DFT results

[PET-MAD-S 1.6 (machine-learned potential)] Ba6NaCd2In3 [Immm, orthorhombic]: cell volume per atom = 39.2 Å^3/atom
[r²SCAN+U] Li2MgMnBr6 [R3]: cell volume per atom = 24.4 Å^3/atom
[r2SCAN] Ti2Os [P-3m1, trigonal]: cell volume per atom = 15.3 Å^3/atom
[PBEsol] ordered Ge0.5Si0.5C [P-4m2, tetragonal], under 2.5 GPa pressure: cell volume per atom = 10.9 Å^3/atom
[r2SCAN] TiWRu3Co2Ni [I2_12_12_1, orthorhombic]: cell volume per atom = 12.8 Å^3/atom
[PBEsol] Rb3RhH6 [Fm-3m, cubic], under 1.5 GPa pressure: cell volume per atom = 15.2 Å^3/atom
[PBEsol] Cu2ZnSi2 [C2/m, monoclinic], ε_biax = -2% in the (001) plane: cell volume per atom = 14.2 Å^3/atom
[r²SCAN+rVV10] ordered Hf0.5Ti0.5Te2 [P2/m, monoclinic]: cell volume per atom = 29.1 Å^3/atom
[r²SCAN+rVV10] C7H7BrN2O [P21]: cell volume per atom = 10.4 Å^3/atom; vs experimental value: volume = 10.89 Å³/atom (150 K, diffraction)
[r²SCAN+U] NiVSbO6 [P-31c, trigonal]: cell volume per atom = 10.7 Å^3/atom
[r²SCAN+rVV10] ZrHf2PtS8 [P3m1, trigonal]: cell volume per atom = 21.5 Å^3/atom
[r²SCAN+rVV10] BaZnSn2F8 [P-1, triclinic]: cell volume per atom = 15.3 Å^3/atom
[r2SCAN] Mg2OsH4 [Cmcm, orthorhombic]: cell volume per atom = 10.1 Å^3/atom
[r²SCAN+rVV10] C4H10I3NOPb [P2_12_12_1, orthorhombic]: cell volume per atom = 14.5 Å^3/atom; vs experimental value: volume = 14.70 Å³/atom (100 K, diffraction)
[r2SCAN] Sr2CoGa6 [C2/m]: cell volume per atom = 21.3 Å^3/atom
[optPBE-vdW] CaLaPtCu [P3m1, trigonal]: cell volume per atom = 25.8 Å^3/atom
[r²SCAN+rVV10] K2Cr2USe6 [C2/m, monoclinic]: cell volume per atom = 26.7 Å^3/atom
[PET-MAD-S 1.6 (machine-learned potential)] In4Hf2SiO12 [P1, triclinic]: cell volume per atom = 11.7 Å^3/atom
[HSEsol] full-Heusler Co2FeSi: cell volume per atom = 10.8 Å^3/atom
[r²SCAN+rVV10] MnGe6Se8 [R-3, rhombohedral]: cell volume per atom = 24.6 Å^3/atom
[r²SCAN+rVV10] C22H13BrO3 [P-1, triclinic]: cell volume per atom = 10.2 Å^3/atom
[r2SCAN] WMn2B4 [Immm]: cell volume per atom = 8.5 Å^3/atom
[r²SCAN+U] LaV3O6 [P6_3, hexagonal]: cell volume per atom = 11.7 Å^3/atom
[r2SCAN] Mn2VSn [Fm-3m, cubic]: cell volume per atom = 16.0 Å^3/atom